First-principles data

[r²SCAN] hexagonal Y4ZnN3 in No. 194: ⟨ε_2^inter⟩ (800–2500 nm) = 19
[r2SCAN+rVV10] monolayer MoSi2N4 on Nb(110): work of adhesion W_adh for rigid separation = 0.483 J/m², WF of the contact = 4.66 eV, E_vac(with sheet) − E_vac(without sheet) = -1.07 eV
[HSE] monoclinic CrPaCl6 in No. 12: calculated direct gap E_g^dir = 2.81 eV
[r²SCAN] monoclinic RhGeS in No. 4: ⟨ħω_LO⟩ = 28 meV
[r²SCAN] ScPtSi in P-62m: ε_1 at 633 nm = 4.1, imaginary dielectric function ε_2(633 nm) = 14
[r2SCAN with HSE06 band edges] monoclinic Na2MgSi5O12 in No. 13, Si_Mg center (remark: further charges may be stable): (2+/+) CTL above the VBM = 4.31 eV, (2+/+) CTL below the CBM = 2.70 eV, (+/0) CTL above the VBM = 4.83 eV, (+/0) CTL below the CBM = 2.17 eV
[r²SCAN] tetragonal Rb2AgF5 in No. 123: magnetic moment per atom = 0.00 Bohr magnetons per atom
[r2SCAN+rVV10] AgPdBr4 in C2/c: repeat distance per layer in the bulk = 5.79 Å, closest interlayer contact distance = 3.55 Å
[SCAN+rVV10] orthorhombic YNbO4 in No. 65: volume per atom = 13.1 A^3/atom [expt.: YNbO4 (C2/c): volume = 12.36 Å³/atom (diffraction)]
[HSE] cubic Mo6PtRh in No. 200: enthalpy of formation = -0.01 eV per atom
[r2SCAN+rVV10] triclinic C7H10AgN3O3 in No. 2: energy above the convex hull = 353 meV per atom, atomization energy per atom = 4.47 eV per atom, mass density = 2.28 g/cc
[r2SCAN+U] tetragonal Rb2NaUF8 in No. 119: energy offset ΔE to the next same-spin valence band = 1.97 eV, absolute VBM↑–VBM↓ separation = 2.04 eV
[r²SCAN] cubic K4LiPu3O12 in No. 229: calculated band gap = 0.27 eV
[r²SCAN] monoclinic BaErReN4 in No. 11 (remark: 4f levels left out): energy above the convex hull = 0.0 meV per atom, mass density = 7.43 g/cc, heat of formation with spin-orbit effects included = -1.092 eV per atom
[r²SCAN] tetragonal SrMg3La2(101) surface in No. 123, thickness t = 15.1 Å: mean nearest-neighbour distance = 3.379 Å, film thickness (nucleus to nucleus) = 13.63 Å, minimum interatomic distance = 3.185 Å
[HSE06 with spin–orbit coupling] triclinic PtSi3As2 in No. 1: undoped Seebeck coefficient along the best-conducting direction at 600 K = -408 μV K⁻¹, undoped Seebeck coefficient along the best-conducting direction at 900 K = -300 μV K⁻¹, Seebeck coeff. (intrinsic, 2nd most conductive direction, 600 K) = 163 μV K⁻¹, undoped Seebeck coefficient along the third-best conducting direction at 600 K = -319 μV K⁻¹, undoped Seebeck coefficient along the third-best conducting direction at 900 K = -244 μV K⁻¹
[r2SCAN+rVV10] monoclinic Rb2SnAsH in No. 11: energy above the convex hull = 0.0 meV per atom, atomization energy per atom = 2.53 eV per atom, mass density = 3.92 g/cc, heat of formation with spin-orbit effects included = -0.427 eV per atom
[r2SCAN+rVV10] rhombohedral GeSb2Te4 in No. 160 (remark: without LO-TO splitting): highest-frequency Γ mode without LO–TO splitting = 186 1/cm [expt.: GeSb2Te4 (alloy, R-3m): highest zone-centre phonon = 172.5 cm⁻¹ (film, Raman scattering at 633 nm)]
[r2SCAN with spin–orbit coupling] hexagonal BaCuSb in No. 194, conduction-band electrons (remark: The undoped crystal's own electrons and holes change the coefficient by 10 μV/K or more up to 10²⁰ per cm³ at 300 K, up to 10²⁰ at 600 K and up to 10²¹ at 900 K, and the second set's often at heavier doping and lower temperature too. Those values, of which some even have their sign reversed, hang on the overlap, and on giving electrons and holes the same relaxation time. r2SCAN can close a real gap. HSE06 gives these bands no gap): Seebeck coefficient α for a doping density of 1e+18/cm³ at 600 K = -6 μV K⁻¹, Seebeck coefficient α for a doping density of 1e+19/cm³ at 600 K = -10 μV K⁻¹, Seebeck coefficient α for a doping density of 1e+20/cm³ at 600 K = -42 μV K⁻¹, Seebeck coefficient α for a doping density of 1e+21/cm³ at 600 K = -81 μV K⁻¹
[r2SCAN+U shifted to the HSE06 gap] rhombohedral Sc2TiVO6 in No. 146: calculated excess of the optical onset over the energy gap = 0.07 eV, direct optical absorption onset E_onset at 10 μm⁻¹ = 2.05 eV, direct absorption coefficient at 589 nm = 21 per μm, photovoltaic efficiency limit of a 0.5 μm film from direct optical transitions = 17.2 %
[HSE06 with spin–orbit coupling] InP–ZnSe0.4375Te0.5625 heterointerface, coherently strained to (110)-oriented InP: valence band offset of the first layer with respect to the second layer = -0.109 eV, calculated band gap of the first layer = 1.384 eV, calculated band gap of the second layer = 1.887 eV
[HSE] cubic Zn3BeTe4(110) surface in No. 215, top layer Te, then 2 Zn, from the bulk band edges: VBM depth below vacuum = 5.60 eV
[r2SCAN+rVV10] monoclinic SrBiAlS4 in No. 11: energy above the convex hull = 71 meV per atom, atomization energy per atom = 4.24 eV per atom, mass density = 4.42 g/cc, heat of formation with spin-orbit effects included = -1.258 eV per atom
[r²SCAN] tetragonal CeNi2P2 in No. 139: Ce 5d projected DOS at the Fermi level (states/eV per Ce atom) = 0.26, Ce 4f projected DOS at the Fermi level (states/eV per Ce atom) = 0.97, Ni 3d projected DOS at the Fermi level (states/eV per Ni atom) = 0.33, P 3p projected DOS at the Fermi level (states/eV per P atom) = 0.16
[HSE06+D3] tetragonal PbSiAs2 in No. 122: calculated direct gap E_g^dir = 0.47 eV, mass density = 6.85 g/cc
[r2SCAN+rVV10] monoclinic Tl4PaSe4 in No. 12: m*_DOS (electrons) = 3.3 m0, effective conduction band density of states (300 K) = 1.5e+20 cm⁻³, CB1–CB2 separation within the CBM spin channel = 0.06 eV, density of states effective mass of holes = 16 m0, valence band effective density of states N_v at 300 K = 1.7e+21 cm⁻³, energy offset ΔE to the next same-spin valence band = 1.04 eV
[PET-OMat-S (machine-learned potential)] hexagonal TaB2 in No. 194: softest optical mode frequency at q = 0 (negative if unstable) = 85.46 1/cm
[HSE06 with spin–orbit coupling] tetragonal Bi2Cu2O2TeS in No. 99, hole-type charge carriers: peak τ-scaled power factor σS²/τ at 300 K = 26 ×10¹⁰ W/(m K² s), peak τ-scaled power factor σS²/τ at 600 K = 52 ×10¹⁰ W/(m K² s), peak τ-scaled power factor σS²/τ at 900 K = 70 ×10¹⁰ W/(m K² s)
[r²SCAN] orthorhombic TbOsB4 in No. 55: ⟨ε_2^inter⟩ (800–2500 nm) = 20
[r²SCAN] rhombohedral LuLiSSe in No. 166 (remark: without LO-TO splitting): highest-frequency Γ mode without LO–TO splitting = 340 1/cm
[r2SCAN with HSE06 band edges] rhombohedral DyOF, V_O center (remark: further charges may be stable): number of unpaired electrons (q = +2) = 0.00, number of unpaired electrons (q = +1) = 1, number of unpaired electrons (q = 0) = 0.00, number of unpaired electrons (q = -1) = 1, number of unpaired electrons (q = -2) = 0.00
[r2SCAN+D3(BJ)] 3R-WS2 in R3m, +1.5% uniaxial strain along [1-100]: strain energy = 2.896 meV per atom, uniaxial stress (+ tensile, − compressive) = 3.472 GPa